Calculated properties

orthorhombic PtNiV in Imm2; r2SCAN; density 13.15 g/cm³; cohesive energy 5.45 eV/atom; states at Fermi level 0.77 per eV per atom
tetragonal ZnMgTe2 in P-4m2, biaxially strained by +1% in the (001) plane; PBEsol (remark: without LO-TO splitting); highest zone-center phonon frequency 269 cm⁻¹
rhombohedral Sn4Au2P3 in R-3m; r2SCAN; density 7.85 g/cm³; energy above competing phases 54 meV/atom; cohesive energy 3.38 eV/atom; states at Fermi level 0.26 per eV per atom
orthorhombic TaTiO4 in Cmmm; r2SCAN+U; density 7.07 g/cm³
Sb in Ir at 800 °C; PBEsol; exchange barrier 0.756 eV; attempt frequency 2.22 THz
LiTa2WB6 in P-1; PBE; net magnetic moment 0.00 μB per atom
orthorhombic RuIrGe2 in Pmc2_1; PBE; density of states within about 0.2 eV of the Fermi level 0.436 states/eV per atom
cubic InAu2Hf in Fm-3m; PBEsol; density of states within about 0.2 eV of the Fermi level 0.313 states/eV per atom; mean Fermi velocity 7.965 10⁵ m/s; shear modulus (Hill average) 30.41 GPa; Young's modulus (Hill average) 85.40 GPa; elastic constant C11 161.7 GPa; elastic constant C12 142.3 GPa
rock-salt BaSe in Fm-3m, biaxially strained by -1.5% in the (001) plane; MS2; calculated band gap 2.22 eV [expt.: unstrained BaSe (Fm-3m): band gap = 3.6 eV]
monoclinic Cd4CaSrP4 in C2/m; PET-OMAD-S (machine-learned potential); shear modulus (Hill average) 34.41 GPa; Young's modulus (Hill average) 85.63 GPa; highest zone-centre vibration of the computed cell 288.2 cm⁻¹; energy of mixing from CaCd2P2 and SrCd2P2 in the P-3m1 structure 4.367 meV/atom; Poisson's ratio (Hill average) 0.244; longitudinal speed of sound in a polycrystal 4.425 km/s
hexagonal NbB2, -2% axial strain in the [11-20] direction; LDA; calculated band gap 0.00 eV [expt.: unstrained NbB2 (P6/mmm): band gap = 0 eV (a metal, no gap)]
YScInN3 in I4mm; PET-MAD-S 1.6 (machine-learned potential); volume 13.0 Å³ per atom
TlAlO2 in Fd-3m; HSE06@PBE; calculated band gap 3.56 eV
orthorhombic WUBaO7 in Cmcm; r2SCAN+rVV10; density 8.07 g/cm³; energy above competing phases 52 meV/atom; cohesive energy 6.64 eV/atom
monoclinic Ti2ThO6 in C2/m, +3% [001] uniaxial strain, lateral dimensions fixed; SevenNet-l3i5 (machine-learned potential); lowest optical phonon at the zone centre (negative if imaginary) 96.30 cm⁻¹
K4IBr3 in Pm-3m; PBEsol; transverse speed of sound in a polycrystal 1.601 km/s; elastic Debye temperature 158.6 K
(11-20) trigonal ZnHgSe2 surface in P3m1, 8.5 Å slab; HSE06; surface ionization energy 6.22 eV
GeSe, 2D sheet, parallel-stacked bilayer, Ge on top of Ge; rev-vdW-DF2 (remark: doubtful); electron affinity 4.75 eV
cubic RuNaO2 in Fd-3m; r2SCAN; volume 10.6 Å³ per atom [expt.: RuNaO2 (R-3m): volume = 10.84 Å³/atom (diffraction)]
orthorhombic AlGd2Si2 in Immm; r2SCAN; volume 20.8 Å³ per atom
PtGaAl in F-43m; r2SCAN; spin polarisation of the current, negative for the minority spin 0.0 %
triclinic LiBr3·2H2O in P1; r2SCAN+rVV10; volume 16.6 Å³ per atom
rhombohedral Y2C in R-3m, -1.5% axial strain in the [0001] direction; r2SCAN (remark: without LO-TO splitting); highest zone-center phonon frequency 401 cm⁻¹
FeAsS in P21/c, -1.5% biaxial strain in the (100) plane; PBE (remark: doubtful); static dielectric constant 35.7